DFT results

rhombohedral GdYb3O4F [R3m]; r2SCAN; E_form: -3.4 eV/atom
orthorhombic ordered SrMnSb0.5As1.5 [Imm2]; r²SCAN+rVV10; net magnetization: 0.0 μ_B/atom
MoSi2-type HfPd2 (001); r2SCAN; surface energy γ: 1.7 J/m^2
orthorhombic tribasic sodium phosphate [Cmcm]; r²SCAN+rVV10 (remark: without LO-TO splitting); ω_max(Γ): 1045 1/cm
3C-SiC, doped with 10^19.2 cm⁻³ B, grown at 1600 °C with anion share 1; our DFT code (r²SCAN); log10 of the hole concentration in cm⁻³: 18.88; EA − EV: 0.112 eV; thermodynamic supersaturation: 0.213 eV
orthorhombic sodium tetrachlorozincate [Pnma]; r²SCAN+rVV10; density ρ: 2.48 g/cm³; formation energy with respect to competing phases: -12 meV per atom; energy of cohesion: 3.16 eV/atom
triclinic Pt5Cu4Sb [P-1]; a Pourbaix diagram (r²SCAN, with tabulated energies of ions and oxides); fraction of non-O, non-H atoms dissolved or released as gas at pH 1 and 0.8 V: 40 %; volume ratio of oxygen-containing solid products to the parent phase at pH 1 and 0.8 V: 0.3; thermodynamic driving force for aqueous decomposition at pH 1 and a potential of 0.8 V: 0.55 eV/atom
FeTeSe [P213]; r2SCAN; largest local moment: 3.25 Bohr magnetons; μ0M: 0.00 T; FM stabilisation energy against the most favourable competing order: -43 meV per magnetic atom
L12 Ag3Mg [Pm-3m]; PBEsol; elastic constant C44: 51.24 GPa; νH: 0.344; aggregate compressional wave velocity VP: 4.049 km/s; transverse acoustic velocity vT in polycrystalline form: 1.975 km/s; Debye temperature from elastic wave velocities: 257.0 K
rocksalt magnesium telluride; PBEsol (remark: without LO-TO splitting); ω_max(Γ): 158 1/cm [observed: MgTe (phase not stated): zone-centre TO phonon = 235 cm⁻¹ (300 K, Raman spectroscopy)]
tetragonal cuprous iodide [P4/nmm], freestanding sheet, 5 monolayers; r²SCAN+D3(BJ); cleavage energy: 0.3 J/m^2
trigonal TlLu2AsSe2 [P-3m1]; HSE06; calculated Eg^dir: 2.19 eV
TiAlN2 [P-4m2]; PET-OMAD-S (machine-learned potential); volume: 11 A^3/atom
Cs2ThBi2 [Ibam]; r²SCAN+rVV10; density ρ: 5.60 g/cm³; formation energy with respect to competing phases: 138 meV per atom; energy of cohesion: 3.13 eV/atom
HfBF [P-3m1]; r²SCAN+rVV10; width of the hyperbolic energy window: 0.87 eV; C*: 20; lightness in CIE L*a*b* colour space: 65; a* (redness/greenness): 19; yellowness (b*): 5; plasma energy (minimum over polarisation directions): 0.09 eV
hexagonal Zr5Ga3H [P63/mcm]; r2SCAN; density ρ: 6.84 g/cm³; energy of cohesion: 4.98 eV/atom; electronic density of states at the Fermi level N(EF): 0.479 per eV per atom
orthorhombic Zr2ON2 [Ibca]; r2SCAN; volume: 13 A^3/atom
tetragonal BaHg4In2Ge2 [P4/mmm]; PBEsol; density ρ: 9.82 g/cm³; electronic density of states at the Fermi level N(EF): 0.53 per eV per atom
rhombohedral calcium nitride chloride [R-3m], in the Sr2NCl lattice; PBEsol; lowest zone-center optical phonon frequency (negative if imaginary): 59.76 1/cm
monoclinic LiCuZrS3 [Cm]; r²SCAN+rVV10 (remark: without LO-TO splitting); ω_max(Γ): 492 1/cm
orthorhombic K2PdSb2 [Cmcm]; r2SCAN; volume: 31 A^3/atom
trigonal Li7GaSi [P3m1]; derived from the RPA on formation and cohesion (on PBEsol's orbitals); RPA formation energy per Li atom: -0.27 eV
orthorhombic Lu2YS4 [Cmmm]; PBEsol; net magnetization: 0.0 μ_B/atom
monoclinic ordered In0.5Ga1.5O3 [Cm]; r2SCAN; calculated energy band gap: 2.5 eV [observed: In0.5Ga1.5O3 (alloy): band gap = 4.55 eV (film)]
gallium-doped SnO2 with a dopant concentration of 10^15.8 cm⁻³, annealed at 1000 °C after growth at 1000 °C, an anion share of 0.9 and a hydrogen partial pressure of 10^0 bar; VASP (PBEsol with hybrid band edges) (remark: hydrogen from H2 or its compound with the anion, whichever gives it the lower chemical potential); EF (T = 300 K): 1.04 eV; log₁₀ solid solubility (cm⁻³): 18.22; thermodynamic supersaturation: -0.961 eV
rhombohedral Ca5La2C [R-3m]; PBE; density ρ: 2.80 g/cm³; formation energy with respect to competing phases: 16 meV per atom; energy of cohesion: 3.26 eV/atom; electronic density of states at the Fermi level N(EF): 1.23 per eV per atom
triclinic SrFe(SO4)2 [P-1]; r²SCAN+U; calculated energy band gap: 3.5 eV
tetragonal EuGa2H8 [I-4]; r2SCAN; largest local moment: 6.70 Bohr magnetons; μ0M: 0.59 T; FM stabilisation energy against the most favourable competing order: 1 meV per magnetic atom
cubic ZnIn2 [Fm-3m]; PBE (remark: without LO-TO splitting); ω_max(Γ): 152 1/cm
orthorhombic RbNi4S4 [Cmmm]; r²SCAN+rVV10; volume: 21 A^3/atom
tetragonal MoCr4GaSi2 [I4/mcm]; r2SCAN; density ρ: 6.44 g/cm³; formation energy with respect to competing phases: 99 meV per atom; energy of cohesion: 4.09 eV/atom; electronic density of states at the Fermi level N(EF): 0.59 per eV per atom
hexagonal thallium cobalt trichloride [P63/mmc]; r²SCAN+rVV10; volume: 24 A^3/atom